At the a hybrid's calculation of manganese's light (HSE06 ΔSCF on r2SCAN+U's structure, scaled to measurement) level, CaBiMgO2(AsO4) [Pnma] shows an energy of Mn²⁺'s emission of 1.6 eV.
According to a hybrid's calculation of manganese's light (HSE06 ΔSCF on r2SCAN+U's structure, scaled to measurement), MgS3Zn2 [Cmc2_1] (ion: Mn2+, site: Zn) has an energy of Mn²⁺'s emission of 2.15 eV.
According to a hybrid's calculation of manganese's light (HSE06 ΔSCF on r2SCAN+U's structure, scaled to measurement), Zn5Se4S [R3m] has an energy of Mn²⁺'s emission of 2.15 eV.